DFT results

zincblende zinc monoselenide by HSE06 -> calculated least direct gap 2.42 eV, calculated band gap with spin-orbit coupling 2.28 eV, calculated least direct gap with spin-orbit coupling 2.28 eV [lab value: band gap = 2.82 eV (zincblende, 0 K), band gap = 2.7 eV (bulk)]
NiAsO3 [P1] by r2SCAN -> bulk modulus 101 GPa
Pd2PtI6 [C2/m] by r2SCAN+rVV10 -> volume 32 Å³/atom
Mg3Rh4Bi [R-3m] by r2SCAN -> colour CIELAB (L*) 79, colour CIELAB (a*) -3, colour CIELAB (b*) 3, colour CIELAB (C*) 4
amorphous Co68Ga19Zr13 (at.%) by r2SCAN (remark: a learned potential made the glass) -> density 8.347 g/cm³, formation energy -0.082 eV/atom
PrCd3P3 [P6_3/mmc] by r2SCAN+SOC (remark: The undoped crystal's own electrons and holes change the coefficient by 10 μV/K or more up to 10¹⁸ per cm³ at 600 K and up to 10¹⁹ at 900 K, and the second set's often at heavier doping and lower temperature too. Those values hang on the gap, and on giving electrons and holes the same relaxation time. r2SCAN usually makes a gap too narrow. In the DFT code and without spin-orbit coupling, HSE06 gives these bands a gap of 0.98 eV) -> undoped Seebeck coefficient (a, 300 K) 66 μV/K, undoped Seebeck coefficient (a, 600 K) 6 μV/K, undoped Seebeck coefficient (a, 900 K) -8 μV/K
VPt7 [I4/mmm], (100) facet, d_slab = 7.8 Å by r2SCAN -> magnetic moment 0.1 μB/atom
NbB on top of 4H-SiC(0001) by r2SCAN -> interface energy 2.88 J/m²
Ag2BeSiS4 [Pc] by r2SCAN+rVV10 -> static dielectric constant 8
La2Zn6Ge3 [P-62m], (10-10) facet, top layer Ge, then La by r2SCAN -> work function 3.2 eV
Zn2Al [I4/mmm] by r2SCAN -> shear modulus 22.9 GPa, Young's modulus 63.3 GPa, Poisson ratio 0.38, density 5.81 g/cm³, hydrostatic bulk modulus 88.6 GPa, universal anisotropy index 4.4
SrHSeBr [P6_3mc] by N12 -> static dielectric constant 9
Ag2HgSnS2Se2 [Fmm2] by HSE06 -> formation energy -0.3 eV/atom
Zr5In [Cmmm], (100) surface, 6.6 Å film by PBEsol -> density of states within about 0.2 eV of the Fermi level 1.466 states/eV per atom
InCrUO6 [P-31c] by r2SCAN+U -> electron density of states mass 26 m_e, effective density of conduction states at 300 K 3.3e+21 per cm³, distance to the next conduction band of its spin 0.00 eV, distance to the conduction bottom of the other spin 0.05 eV, hole mass 5.1 m_e, hole density of states mass 7.0 m_e
CaNi6Si4 [P-6m2] by r2SCAN -> reflectance (450 nm) 45 %, reflectance (550 nm) 52 %, reflectance (633 nm) 50 %, reflectance (650 nm) 50 %
LaTi2CoIr [Cmcm] by PBEsol -> formation energy -0.5 eV/atom
HfSnO4 [Cmmm] by r2SCAN -> nearest neighbours (Sn–O) 2.06 Å, nearest neighbours (Hf–O) 2.08 Å
Ni2CuBi4 [Cmcm] by r2SCAN+rVV10 -> resistivity times mean free path along worst axis 35.4 ×10⁻¹⁶ Ω m²
Fm-3m NaF(100) on F-43m AlP(110) by r2SCAN+rVV10 -> work of separation 0.568 J/m², shortest distance across 1.78 Å, interface dipole -2.63 eV
ZrTiNi2Ge4 [P4mm] by r2SCAN -> magnetic moment 0.1 μB/atom
Sr5C2Te [Cmmm] by r2SCAN -> magnetic moment 0.0 μB/atom
zirconium oxide (ZrO2) [P4_2/nmc], (101) facet, top layer O, then O and 2 Zr, from the bulk band edges by r2SCAN -> surface electron affinity 2.9 eV [lab value: ZrO2 (phase not stated): surface electron affinity = 2.5 eV]
Ir4PdAuZn6 [I4/mmm], +2% [001] uniaxial strain by r2SCAN -> density of states within about 0.4 eV of the Fermi level 0.439 states/eV per atom, energy relative to the unstrained cell 2.312 meV/atom, uniaxial stress, positive in tension 2.497 GPa
olivine MgFeSiO4 by HSE06 -> calculated band gap 3.5 eV
Sr3ScP3 [P2_1/c] by r2SCAN+rVV10 -> volume 29 Å³/atom
AlGeP [P3m1] by PET-OMat-S (machine-learned potential) -> lowest optical phonon at the zone centre (negative if imaginary) 71.11 cm⁻¹
Sr3Zn3Al [P-1], neutral Zn vacancy (next to 2 Zn), 28-atom cell by PBEsol -> density of states within about 0.4 eV of the Fermi level 0.730 states/eV per atom
BaSeF [C2/m] by r2SCAN and r2SCAN+rVV10 -> static dielectric constant 9
NdCr2Si2 [I4/mmm] by r2SCAN (remark: metallic, and in good metals electrons carry most of the heat) -> bulk over shear modulus 1.37, longitudinal sound speed 5.83 km/s, transverse sound speed 3.55 km/s, mean sound speed 3.92 km/s, Debye temperature 446 K, minimum lattice thermal conductivity 1.0 W/(m K)
1T-PtS2 [P-3m1] by GW (G0W0 from r2SCAN) -> calculated least direct gap 1.47 eV, quasiparticle weight at valence top 0.74, quasiparticle weight at conduction bottom 0.76, calculated band gap with spin-orbit coupling 1.24 eV, calculated least direct gap with spin-orbit coupling 1.53 eV [lab value: band gap = 0.7 eV (powder, quoted from Hulliger)]
Li5Co2MnO8 [P1] by r2SCAN+U -> volume 8 Å³/atom